According to GGA-PBEsol, Ga2BSbAs2 in P3m1 has a volume of 21.0 Å³/atom.
At the LDA level, a thin film exposing the (11$\bar{2}$0) face of NiCu (t$_{film}$ ≈ 7 Å, surface ∥ parent {110}_cubic) shows a magnetization M of 0.20 Bohr magnetons per atom.
At the r²SCAN level, trigonal WTaC$_2$ in P3m1, no. 156 shows an enthalpy of formation of 0.20 eV/atom.
According to r²SCAN, SnSe in R3m has a magnetization M of 0.00 Bohr magnetons per atom.
According to PW91, LaCu2 in P6/mmm has a near-Fermi-level density of states (DOS, window half-width ≈ 0.2 eV) of 0.624 states/eV per atom and an average Fermi velocity of 5.340 10⁵ m/s.
At the r²SCAN, of the electrons alone, at long wavelengths level, trigonal BiTiSbO$_6$ in P312, no. 149 shows a refractive index (RI) of 2.326 and a Δn of 0.066.
According to r²SCAN, face-centered cubic Ir (biaxially strained by +1.5% in the (001) plane) has a calculated band gap of 0.00 eV. In experiments on unstrained Ir (Fm-3m), the band gap is 0 eV (a metal, no gap).
At the GGA-PBEsol level, B2 PdCu (biaxially strained by -2.4% in the (001) plane) shows a lowest optical-branch frequency at the BZ center (negative for an imaginary mode) of 217.6 cm-1.
According to r²SCAN+rVV10, rhombohedral NiPSe$_3$ in R$\bar{3}$, no. 148 has a magnetization M of 0.00 Bohr magnetons per atom.
At the r²SCAN+U level, stibivanite (VSb$_2$O$_5$) in C2/c, no. 15 shows a maximum local moment m$_{max}$ of 0.69 Bohr magnetons, a magnetization of 0.00 T and an energy advantage of parallel spin alignment over the best alternative arrangement of -3 meV per magnetic atom.
According to r²SCAN, trigonal YB$_7$O$_{12}$ in P$\bar{3}$, no. 147 has a volume of 11.4 Å³/atom.
At the PET-OMAD-S (machine-learned potential) level, D022 TaAl$_3$ (biaxially strained by -3.6% in the (110) plane) shows a volume of 14.7 Å³/atom. Measurements on unstrained TaAl3 (I4/mmm) find a volume of 15.75 Å³/atom (293 K, diffraction).